DFT results

- monoclinic Sr₂CuAuO₄ (C2/m, #12): r2SCAN (remark: doubtful: two programs disagree under PBEsol) hole conductivity effective mass (directional harmonic mean) 2.040 m_e
- monoclinic Ba₃Ag₂Te₄ (C2/m, #12), electrons as charge carriers: r2SCAN + SOC maximum power factor per unit relaxation time (PF/τ) at 300 K 5.4 ×10¹⁰ W/(m K² s), maximum power factor per unit relaxation time (PF/τ) at 600 K 13 ×10¹⁰ W/(m K² s), maximum power factor per unit relaxation time (PF/τ) at 900 K 21 ×10¹⁰ W/(m K² s)
- trigonal KRuAlH₆ (P312, #149): GW (G0W0 from r2SCAN) computed direct band gap 3.636 eV
- NaTl2TiI6 (P1): r2SCAN+U+rVV10 net magnetic moment μ 0.10 Bohr magnetons per atom
- tetragonal SnSe (tin selenide) (I4/m, #87), (100)-oriented surface, 11.4 Å slab: HSE06 surface electron affinity (EA) 3.59 eV; vs observed: SnSe (orthorhombic (GeS-type, Pnma)): surface electron affinity = 4.03 eV ((100) face, photoemission plus optical absorption)
- trigonal V₂Pt₃S₄Se₆ (P3m1, #156), under biaxial strain of +1.5% in the (0001) plane, other dimensions fixed: PBEsol+DMFT largest lasting magnetic moment of any d shell in the paramagnetic regime 1.493 μB, instantaneous d-shell moment (maximum over sites) 2.134 μB, m*/m_band 2.371
- rhombohedral PuWN₃ (R3c, #161): r2SCAN N_6d(E_F) of Pu in states/(eV·Pu atom) 0.006, N_5f(E_F) of Pu in states/(eV·Pu atom) 0.18, N_5d(E_F) of W in states/(eV·W atom) 0.014, N_2p(E_F) of N in states/(eV·N atom) 0.007
- GaPO3S (P1), holes: HSE06 + SOC maximum power factor per unit relaxation time (PF/τ) at 300 K 9.8 ×10¹⁰ W/(m K² s), maximum power factor per unit relaxation time (PF/τ) at 600 K 12 ×10¹⁰ W/(m K² s), maximum power factor per unit relaxation time (PF/τ) at 900 K 11 ×10¹⁰ W/(m K² s)
- K3HoSi3O9 (Pmn21): r2SCAN d_NN(Si–O) 1.60 Å, d_NN(Ho–O) 2.21 Å, d_NN(K–O) 2.62 Å
- tetragonal NiRh₂Zn₄ (I4/mmm, #139): r2SCAN interband part of Im ε(ω) at a photon energy of 3 eV 7.9, interband part of Im ε(ω) at a photon energy of 5 eV 8.2
- Fm-3m TaN(100) contact to Ia-3 Lu₂O₃(100): r2SCAN+rVV10 with HSE06 band edges (remark: this method failed a lab check: a barrier's change between two metals on one substrate) n-type barrier height 1.68 eV, p-type barrier height 4.03 eV
- LaCuMgSe3 (P21/m): HSE06 + SOC thermoelectric power of the undoped crystal along its second-best conducting axis at 900 K -795 μV/K, intrinsic Seebeck coefficient along the least conductive principal axis at 900 K -699 μV/K
- hexagonal KBaAs (P6₃/mmc, #194): r2SCAN+rVV10 avg. Bader charge (K) 0.70 e, avg. Bader charge (Ba) 1.23 e, avg. Bader charge (As) -1.93 e
- rhombohedral La₆ReO₁₂ (R-3, #148): r2SCAN valence band effective density of states N_v at 300 K 2.5e+20 cm^-3, ΔE to next VB (same spin) 2.03 eV, absolute energy difference between the majority- and minority-spin VBMs 2.12 eV
- AuGa5 (C2/m): r2SCAN ρ × λ (worst axis) 19.7 ×10⁻¹⁶ Ω m²
- trigonal Rb₃BiNp₂O₉ (P-3m1, #164): r2SCAN electron density-of-states effective mass 9.7 m_e, N_C (300 K) 7.6e+20 cm^-3, energy separation to the next conduction band of the same spin 0.00 eV, valence-band hole effective mass 1.9 m_e, valence-band density-of-states effective mass 1.8 m_e, valence band effective density of states N_v at 300 K 5.8e+19 cm^-3
- tetragonal GaPbBi (I4mm, #107): HSE06, intrinsic part, bands filled at 300 K HSE06 SHC 846 ħ/e S/cm, unconventional spin Hall conductivity (HSE06, spin polarisation along the spin flow) 168 ħ/e S/cm
- tetragonal Mn₂Si (I4/mmm, #139): r2SCAN optical reflectivity R at 450 nm 54 %, optical reflectivity R at 550 nm 51 %, optical reflectivity R at 633 nm 55 %, optical reflectivity R at 650 nm 56 %
- TaRhGe (Pnma), dilute Ba solute: r2SCAN (remark: it replaces Ta; with a chemical potential of -0.65 eV for the replaced atom) solution energy relative to the elemental solute 3.56 eV
- tetragonal Sc₂ZrAgO (P4/mmm, #123): r2SCAN Re(ε) at 633 nm 0.93, dielectric loss factor ε″ at 633 nm wavelength 18
- orthorhombic ordered Cd₀.₅Zn₀.₅Se (Pmc2₁, #26): HSE12s atomic volume 25.9 Å³ per atom
- monoclinic ordered Sn₀.₂₅Ge₀.₇₅S (Pm, #6): r2SCAN + SOC (remark: The undoped crystal's own electrons and holes change the coefficient by 10 μV/K or more up to 10¹⁸ per cm³ at 900 K, and the second set's often at heavier doping and lower temperature too. Those values hang on the gap, and on giving electrons and holes the same relaxation time. r2SCAN usually makes a gap too narrow. HSE06 gives these bands a gap of 1.45 eV) thermopower S (undoped, T = 600 K) -296 μV/K, thermopower S (undoped, T = 900 K) -259 μV/K
- Fm-3m Co₂FeAl(100) contact to Cmce Ba₅Sb₄(100): r2SCAN+rVV10 with HSE06 band edges (remark: this method failed a lab check: a barrier's change between two metals on one substrate) n-type barrier height 0.20 eV, p-type barrier height 0.51 eV
- tetragonal CaSn₂Bi (P4/mmm, #123): r2SCAN+rVV10 interband part of Im ε(ω) at a photon energy of 0.5 eV 83, interband part of Im ε(ω) at a photon energy of 0.75 eV 70, interband part of Im ε(ω) at a photon energy of 1 eV 59, interband part of Im ε(ω) at a photon energy of 1.25 eV 41, interband part of Im ε(ω) at a photon energy of 1.5 eV 29, interband part of Im ε(ω) at a photon energy of 2 eV 18
- polar orthorhombic hafnium oxide, Arᵢ diffusion, net charge 0: RPA+ on HSE06's orbitals (remark: r2SCAN's value in the smaller cell, where this and the later corrections are taken, differs from the larger cell's by 0.24 eV; this method missed its lab check) E_m along [1 0 0] 1.64 eV
- monoclinic C₁₁H₁₁N₃O₃ (P2₁, #4): r2SCAN+rVV10 E_hull 308 meV/atom, cohesive energy (E_coh) 4.91 eV atom⁻¹, mass per unit volume 1.54 g/cc
- α-Sr₂Cu(BO₃)₂, temp. 300 K: r2SCAN lattice thermal conductivity κ_L of an individual 100 nm crystallite along the a axis 2.0 W/mK, lattice thermal conductivity along the b axis within a single 100 nm grain 2.8 W/mK, phonon thermal conductivity in the c direction inside one 100 nm grain 2.7 W/mK
- orthorhombic CdSeO₄ (cadmium selenate) (Pmn2₁, #31), electrons as charge carriers: HSE06 + SOC Seebeck coefficient at 900 K and a carrier concentration of 1e+18 cm⁻³ -505 μV/K, Seebeck coefficient at 900 K and a carrier concentration of 1e+19 cm⁻³ -309 μV/K, Seebeck coefficient at 900 K and a carrier concentration of 1e+20 cm⁻³ -132 μV/K
- monoclinic Ga₄SiO₈ (C2/m, #12): r2SCAN E_hull 65 meV/atom, cohesive energy (E_coh) 5.22 eV atom⁻¹, mass per unit volume 5.32 g/cc
- orthorhombic Ca₂Ni₂Rh (Immm, #71): r2SCAN interband part of Im ε(ω) at a photon energy of 0.5 eV 54, interband part of Im ε(ω) at a photon energy of 0.75 eV 45, interband part of Im ε(ω) at a photon energy of 1 eV 20, interband part of Im ε(ω) at a photon energy of 1.25 eV 18, interband part of Im ε(ω) at a photon energy of 1.5 eV 16, interband part of Im ε(ω) at a photon energy of 2 eV 20
- cubic Ba₃PCl₃ (Pm-3m, #221): SCAN0 computed energy gap 2.53 eV
- hexagonal Sc₆CoSb₂ (P-62m, #189): r2SCAN atomic volume 21.9 Å³ per atom